When PmMg₉Cd₆Bi₁₁ (R3m) is calculated with r²SCAN, the mass density is 7.14 g/cm^3, the formation energy with respect to competing phases is 33 meV atom⁻¹ and the total density of states (TDOS) at E_F is 0.13 per eV per atom.

When TiSnTe (P4/nmm) is calculated with r2SCAN+rVV10, the V/N is 22.3 A^3/atom.

When Heusler Ni₂MnSn (transition: Curie) is calculated with PBE force theorem, the force-theorem Weiss temperature is 420 K, the energy width of the spin-wave dispersion within the force-theorem approach is 82 meV and the magnon stiffness calculated with the force theorem is 147 meV Å². In the lab, Ni2MnSn (Fm-3m) shows a Curie-Weiss temperature of 356 K (for Mn) and a spin stiffness of 150 meV Å² (by inelastic neutron scattering).

We ran GGA-PBEsol on ZrMoC₂ (P6̄m2) and found that its enthalpy of formation is -0.47 eV atom⁻¹.

We ran r2SCAN+rVV10 on LuCI (P2₁/c) and found that its V/N is 23.4 A^3/atom.

When D022 titanium trialuminide (I4/mmm) (+2% uniaxial strain along [110]) is calculated with GGA-PBEsol, the unit cell dimension a is 3.855 Å, the unit cell dimension c is 8.512 Å, the mass density is 3.382 g/cm^3, the nearest-neighbor distance averaged over all atoms is 2.699 Å, the shortest Al–neighbor distance in the first coordination shell is 2.699 Å and the longest Al bond length in the first coordination shell is 2.871 Å. In experiments on unstrained TiAl3 (I4/mmm), a = 3.848, c = 8.596 Å and the density is 3.35 g/cm³.

We ran r²SCAN on a Hᵢ center in Sm₂O₂Te (I4/mmm) (remark: 4f moments left out) and found that its single-atom hydrogen binding energy in the host is -1.47 eV, its V(host + one H atom) − V(host) is 4.3 Å3 and its change in total magnetic moment of the cell on adding one H atom is 0.00 μ_B.

We ran GGA-PBEsol on a (112̄0)-oriented HfTiC surface (R3m) (6.3 Å film) and found that its nearest-neighbor distance averaged over all atoms is 2.075 Å, its distance between the top and bottom atomic planes of the slab is 4.751 Å and its shortest nearest-neighbor distance is 2.000 Å.

When Rb₅Tl₂In₂I₉ (P3̄m1) is calculated with r²SCAN, the total magnetic moment per atom is 0.00 μ_B/atom.

We ran VASP (PBE+U) on a 800 nm Ga₁₃In₂₃N₃₆ layer (doping level 4E17/cm³) containing Hg impurities and found that its log10 of the trap-assisted (SRH) recombination lifetime is -9.52 s, its voltage under open-circuit conditions is 0.830 V, its solar cell efficiency η is 5.81 % and its log10 of the dark current per unit area is -9.84 A/cm².

When a (100)-oriented monoclinic gallia surface (6.0 Å film) is calculated with HSE06@PBE, the computed direct gap E_g,dir is 3.967 eV. As measured, bulk Ga2O3 (β, C2/m) has a smallest direct gap of 4.9 eV (ARPES).

When Hf₂NbCN₂ (P3m1) is calculated with GGA-PBEsol, the basal-plane resistivity scaling figure of merit (ρ_0λ) is 8.105 10⁻¹⁶ Ω m², the c-axis resistivity scaling figure of merit (ρ_0λ) is 12.00 10⁻¹⁶ Ω m², the ν_VRH is 0.233, the isotropic aggregate V_P is 6.643 km/s, the transverse acoustic velocity v_T in polycrystalline form is 3.918 km/s and the elastic-constant Debye temperature T_D is 575.1 K.

When TaNS₂F₆ (R3̄) is calculated with HSE06, the computed minimum direct energy gap is 3.73 eV and the mass density is 3.15 g/cm^3.

We ran r²SCAN on Al₂GaN₃ (P3̄m1) (remark: doubtful) and found that its hole conductivity effective mass (directional harmonic mean) is 1.029 m0.

When antifluorite dimagnesium stannide (Fm3̄m) (at 3 GPa) is calculated with revPBE, the computed bandgap energy is 0.00 eV. As measured, Mg2Sn (antifluorite, Fm-3m) at ambient pressure has a band gap of 0.21 eV (298 K).

We ran r2SCAN+rVV10 on Cs2SbBr6 (Fm-3m) and found that its total magnetic moment per atom is 0.00 μ_B/atom.

When Y₂O₂(C₂O₄) (C2/m) is calculated with r²SCAN, the mass density is 4.20 g/cm^3, the formation energy with respect to competing phases is 104 meV atom⁻¹ and the cohesive energy per atom is 6.65 eV atom⁻¹.

We ran GGA-PBE on yttrium monotelluride (YTe) (P6₃/mmc) and found that its V/N is 29.4 A^3/atom. Experimentally, YTe (Fm-3m) has a volume of 28.30 Å³/atom (diffraction).

We ran r2SCAN+U on MnB₂O₄ (Pbcn) and found that its total magnetic moment per atom is 0.00 μ_B/atom.

When wolfram (W) is calculated with GGA-PBE, the V/N is 16.0 A^3/atom. In experiments on W (Im-3m), the volume is 15.85 Å³/atom (diffraction).

When potassium pentavanadate (K₃V₅O₁₄) (P31m) is calculated with r²SCAN, the mass density is 3.02 g/cm^3, the formation energy with respect to competing phases is -12 meV atom⁻¹ and the cohesive energy per atom is 5.53 eV atom⁻¹.

We ran r²SCAN on Ta₄AlP (P4/mcc) and found that its mass density is 13.32 g/cm^3, its cohesive energy per atom is 6.96 eV atom⁻¹ and its total density of states (TDOS) at E_F is 0.463 per eV per atom.

We ran GGA-PBEsol on Cu3Au-type NbIr₃ and found that its DOS within ~0.2 eV of E_F is 0.389 states/eV per atom, its average Fermi velocity is 6.103 10⁵ m/s, its shear modulus (VRH average) is 221.8 GPa, its isotropic Young's modulus in the Voigt–Reuss–Hill (VRH) scheme is 549.2 GPa, its elastic stiffness coefficient c11 is 569.5 GPa and its elastic stiffness coefficient c12 is 238.8 GPa.

We ran r2SCAN+rVV10 on La₃CO₂I₃ (C2/m) and found that its mass density is 5.72 g/cm^3, its cohesive energy per atom is 5.77 eV atom⁻¹ and its total density of states (TDOS) at E_F is 0.096 per eV per atom.